Computed values

Formula & Space group & System & measured & Functional & Volume per atom [A^3/atom] \\
\hline
hexagonal Y$_{3}$AgCd$_{3}$Ga$_{2}$ & P-62m, #189 & - & - & DFT-r2SCAN & 22 \\
orthorhombic Sc$_{4}$Ag$_{4}$AlGa$_{3}$ & Imm2, #44 & - & - & MACE-MPA-0 (machine-learned potential) & 19 \\
monoclinic MgVN$_{2}$ & P2/c, #13 & - & - & DFT-r2SCAN & 9 \\
tetragonal Pt$_{5}$AgP & P4/mmm, #123 & - & - & AM05 & 15 \\
UGeSe & I4/mmm & +0.5% uniaxial strain along [001] & unstrained UGeSe (I4/mmm): volume 21.87 Å³/atom (diffraction) & DFT-PBEsol & 20 \\
tetragonal SnSe$_{2}$ (stannic selenide) & I4/mcm, #140 & - & SnSe2 (P-3m1): volume 25.74 Å³/atom (diffraction) & DFT (LDA) & 25 \\
tetragonal Zr$_{3}$Cu$_{2}$ & I4/mmm, #139 & - & - & DFT-r2SCAN & 18 \\
tetragonal W$_{2}$FeB$_{2}$ & P4/mbm, #127 & - & - & DFT-r2SCAN & 11 \\